Compound, Symmetry, experimental value, Functional, Spin contribution to the magnetization [T]
MgMn2Ni9, P4/mmm, -, r2SCAN + SOC, 1.02
Ni₁₅CrSb₄, No. 123, -, r2SCAN + SOC, 0.19
Ti3Fe8Al, P3m1, -, r2SCAN + SOC, 1.04
EuCuTeF, P4/nmm, -, r2SCAN + SOC, 1.01
VMn₂F₈, No. 121, -, r2SCAN + SOC, 1.04
IrFe₇, No. 139, -, r2SCAN + SOC, 2.37
CoFe₃Sc₂, No. 194, -, r2SCAN + SOC, 0.92
Ni₂Co₃, No. 123, "Ni0.4Co0.6 (alloy, fcc, Fm-3m): saturation magnetisation 1.4 T", r2SCAN + SOC, 1.53
Pt₃Ni₄, No. 71, -, r2SCAN + SOC, 0.61
InCo₄Ti₃, No. 166, -, r2SCAN + SOC, 0.32
RuNi₈S₈, No. 225, -, r2SCAN + SOC, 0.09
Co₈MnMg₃, No. 160, -, r2SCAN + SOC, 1.29
Ni₅MnTe, No. 123, -, r2SCAN + SOC, 0.76
CuPd₃Fe₂, No. 123, -, r2SCAN + SOC, 1.04
AgNi₄Mg, No. 216, -, r2SCAN + SOC, 0.24
V5WRu4, P4/mmm, -, r2SCAN + SOC, 0.20
RhFeSc₂, No. 123, -, r2SCAN + SOC, 0.26
L10 NiPt, P4/mmm, "Ni0.5Pt0.5 (alloy, Fm-3m): saturation moment per atom 0.22 μB (average moment per atom)", r2SCAN + SOC, 0.58
Zn₂Rh₃Ni, No. 65, -, r2SCAN + SOC, 0.35
NiPt2Ag, R3m, -, r2SCAN + SOC, 0.26
VZrCuS₄, No. 74, -, r2SCAN + SOC, 0.18
AlCuNi₄, No. 2, -, r2SCAN + SOC, 0.20
Ni₁₂MnHf₃, No. 123, -, r2SCAN + SOC, 0.33
La2CoNi3P4, P-4m2, -, r2SCAN + SOC, 0.12